{"formula": "Mg3ZnO4", "sg": "P4/mmm", "xc": "r2SCAN meta-GGA", "V/N [Å^3/atom]": 9}
{"formula": "CsSbSe2", "sg": "P21/c", "xc": "r2SCAN+rVV10", "V/N [Å^3/atom]": 35, "experimental value": "volume 35.65 Å³/atom (diffraction)"}
{"formula": "Sr2KSbTe4", "sg": "R-3m", "xc": "r2SCAN+rVV10", "V/N [Å^3/atom]": 37}
{"formula": "Ag2PtCl6", "sg": "Fm-3m", "xc": "DFT (PBEsol)", "V/N [Å^3/atom]": 22}
{"formula": "HfZrC2", "sg": "P4/mmm", "xc": "optB88-vdW", "V/N [Å^3/atom]": 13}
{"formula": "Ti2LiS4", "sg": "P-3m1", "xc": "vdW-DF-cx", "V/N [Å^3/atom]": 17}
{"formula": "HCdOBr", "sg": "P63mc", "xc": "DFT (PBEsol)", "V/N [Å^3/atom]": 16}
{"formula": "Al3PAs2", "sg": "I-4m2", "xc": "DFT (PBEsol)", "V/N [Å^3/atom]": 22}
{"formula": "O3-ScNaO2", "case": "-1% biaxial strain in the (0001) plane", "xc": "PW91", "V/N [Å^3/atom]": 12, "experimental value": "unstrained ScNaO2 (R-3m): volume 11.77 Å³/atom (diffraction)"}
{"formula": "BiZr3", "sg": "I-4", "xc": "DFT (PBE)", "V/N [Å^3/atom]": 24}
{"formula": "Ga2BP3", "sg": "P3m1", "xc": "PET-OMAD-S (machine-learned potential)", "V/N [Å^3/atom]": 17}
{"formula": "rhombohedral barium titanate", "sg": "R3m", "xc": "PET-MAD-S 1.6 (machine-learned potential)", "V/N [Å^3/atom]": 13, "experimental value": "volume 12.83 Å³/atom (diffraction)"}
{"formula": "Pt9B", "sg": "P-31m", "xc": "DFT (PBE)", "V/N [Å^3/atom]": 15}
{"formula": "lead bismuth oxyiodide", "sg": "C2/m", "xc": "HSE06 hybrid DFT", "V/N [Å^3/atom]": 23}
{"formula": "NbRhO4", "sg": "Cmmm", "xc": "r2SCAN meta-GGA", "V/N [Å^3/atom]": 11}
{"formula": "Cd(HCO2)2", "sg": "Pnnm", "xc": "r2SCAN meta-GGA", "V/N [Å^3/atom]": 12}
{"formula": "hexagonal close-packed yttrium", "xc": "SCAN", "V/N [Å^3/atom]": 33, "experimental value": "volume 33.18 Å³/atom (diffraction)"}
{"formula": "SnSi3", "sg": "Fmm2", "case": "-0.5% biaxial strain in the (001) plane", "xc": "r2SCAN meta-GGA", "V/N [Å^3/atom]": 25}
{"formula": "Sr2Li17", "sg": "P6/mmm", "xc": "r2SCAN meta-GGA", "V/N [Å^3/atom]": 25}
{"formula": "ZnTe", "sg": "F-43m", "xc": "DFT (PBEsol)", "V/N [Å^3/atom]": 28, "experimental value": "volume 28.22 Å³/atom (diffraction)"}
{"formula": "zinc tin antimonide", "sg": "I-42d", "xc": "PET-OMAD-S (machine-learned potential)", "V/N [Å^3/atom]": 31}
{"formula": "α-PtO2", "sg": "P-3m1", "xc": "r2SCAN+D4", "V/N [Å^3/atom]": 12}
{"formula": "PdP4", "sg": "P21/c", "xc": "r2SCAN meta-GGA", "V/N [Å^3/atom]": 17}
{"formula": "AlB2N2P", "sg": "P3m1", "case": "-1% biaxial strain in the (0001) plane", "xc": "LAK", "V/N [Å^3/atom]": 10}